Simulation summary

| formula | space group | system | theory | remark | result | measured |
|---|---|---|---|---|---|---|
| SrScHO₂ | P4/mmm, #123 | - | r2SCAN | - | average volume per atom 13 Å3/atom | - |
| PdAuGaSb | P3m1, #156 | - | r2SCAN | without LO-TO splitting | highest optical phonon frequency at Γ 181 cm-1 | - |
| VF3 | R-3c | - | BLYP | - | highest spin moment of any atom 1.870 μ_B | - |
| MoP4 | C2/c | - | r2SCAN | - | formation energy from the elements -0.4 eV per atom | - |
| B1 sodium hydride | - | - | PBE | - | magnetic moment 0.0 μB per atom | - |
| RuPtAgTi | F-43m, #216 | - | PBEsol | - | electronic DOS in a window of about ±0.2 eV centered on the Fermi energy 1.068 states/eV per atom; mean Fermi velocity ⟨vF⟩ 2.372 10⁵ m/s; c11 213.1 GPa; c12 214.5 GPa; c44 93.58 GPa; directionally averaged bare plasma frequency 4.067 eV | - |
| GdScAl₂ | P4/mmm, #123 | - | r2SCAN | - | modulus of rigidity 40 GPa; elastic modulus 100 GPa | - |
| ThPd₅ | P6/mmm, #191 | - | r2SCAN | - | magnetic moment 0.0 μB per atom | - |
| kotulskite (PdTe) | P63/mmc | - | PET-OMat-S (machine-learned potential) | - | average volume per atom 22 Å3/atom | volume 21.17 Å³/atom (diffraction) |
| low-temperature argyrodite Ag₈SnSe₆ | - | cadmium substituting for silver (site 3 of 5), 1/16 substitution | PBE | - | lattice parameter a 7.997 Å; unit cell dimension b 7.949 Å; lattice constant c 11.43 Å; ⟨dNN⟩ (dopant site, 2-fold coordination) 2.696 Å; ΔV/V (per-atom volumes) 0.713 % | - |
| VMnB | Pnma, #62 | - | r2SCAN | - | maximum local magnetic moment 1.48 μ_B; magnitude of the spin polarisation of the Fermi-level density of states 48 % | - |
| ThNiSn | Pnma, #62 | - | r2SCAN | - | formation energy from the elements -0.6 eV per atom | - |
| Th2Co17 | R-3m | - | r2SCAN | - | density 9.96 g cm⁻³; energy above the convex hull of competing phases -5 meV/atom; cohesive energy of the solid 4.91 eV per atom; density of states at the Fermi level 1.02 per eV per atom | - |
| TmNi₄B₄ | P4₂/nmc, #137 | - | PBE | - | formation energy from the elements -0.5 eV per atom | - |
| lithium fluorosulfonate | C2/m, #12 | - | HSE06 | - | calculated band-gap energy 8.2 eV | - |
| fcc platinum | - | - | LDA | - | average volume per atom 15 Å3/atom | volume 15.08 Å³/atom (diffraction) |
| NaAu(IO₃)₄ | P1, #1 | - | r2SCAN | - | density 5.40 g cm⁻³; energy above the convex hull of competing phases 7 meV/atom; cohesive energy of the solid 2.85 eV per atom | - |
| zinc-blende AlP | F-43m | -1.6% biaxial strain in the (110) plane | r2SCAN+D3(BJ) | - | average volume per atom 20 Å3/atom | - |
| magnesium niobate | P-42₁m, #113 | (100) slab, film thickness 7.1 Å | PBE | - | surface formation energy 0.8 J m⁻² | - |
| In3GaAl4 | Pm | - | LDA | doubtful: it includes the strain energy of another functional's geometry | formation energy from the elements 0.1 eV per atom | - |
| NaNCO | R3m, #160 | +2% (0001) biaxial strain, out-of-plane dimension fixed | PBEsol | - | calculated band-gap energy 4.4 eV | - |
| CaPt2O4 | P42/mmc | - | r2SCAN+rVV10 | the magnetic order is undecided | magnetic moment 0.1 μB per atom | - |
| CdInGaTe₄ | I-4, #82 | - | r2SCAN+rVV10 | without LO-TO splitting | highest optical phonon frequency at Γ 214 cm-1 | - |
| beryllia | P4₂/mnm, #136 | - | GW (G0W0@PBE) | - | calculated band-gap energy 10.0 eV | BeO (P63mc): band gap 10.59 eV (ground-state structure, not zinc-blende; at Γ) |